Calculations on Sr$_2$PbSi$_2$ (Cmmm, #65) with r²SCAN yield a calculated electronic band gap of 0.00 eV. With r²SCAN, we obtain for LiAsTe$_2$ (R-3m, #166) a conduction-band density of states effective mass of 0.93 m_e, a minimum directional electron effective mass of 0.17 m_e, a maximum directional electron effective mass of 0.46 m_e, a vertical energy gap from the conduction band edge to the next band up of 1.01 eV, a hole DOS mass of 1.86 m_e and a m$_h$* along the lightest direction of 0.27 m_e. Calculations on MgZnMo$_3$O$_8$ (P6$_3$mc, #186) with r²SCAN yield a net magnetic moment μ of 0.00 Bohr magnetons per atom. Calculations on rock-salt MgS (Fm-3m) (+3% uniaxial strain along [001], other dimensions held) with GW (G0W0@PBE) yield a calculated minimum direct band gap of 4.900 eV. Calculations on Pb$_3$InTe$_4$ (Pm-3m, #221) with r2SCAN+rVV10 yield a cell volume per atom of 33.3 Å3/atom. With r²SCAN, we obtain for tungsten aluminium boride MAB phase a density ρ of 10.64 g/cm³, a decomposition energy (negative if stable) of -20 meV/atom, a cohesive energy (E$_{coh}$) of 6.24 eV atom⁻¹ and a total DOS at the Fermi energy of 0.19 per eV per atom. With PBEsol, we obtain for Ni$_2$ZrSi$_2$ (I4/mmm, #139) a bulk modulus B$_0$ of 185 GPa. Calculations on body-centered cubic niobium metal with PBEsol yield a cell volume per atom of 17.5 Å3/atom. Measurements on it find a volume of 18.56 Å³/atom (diffraction).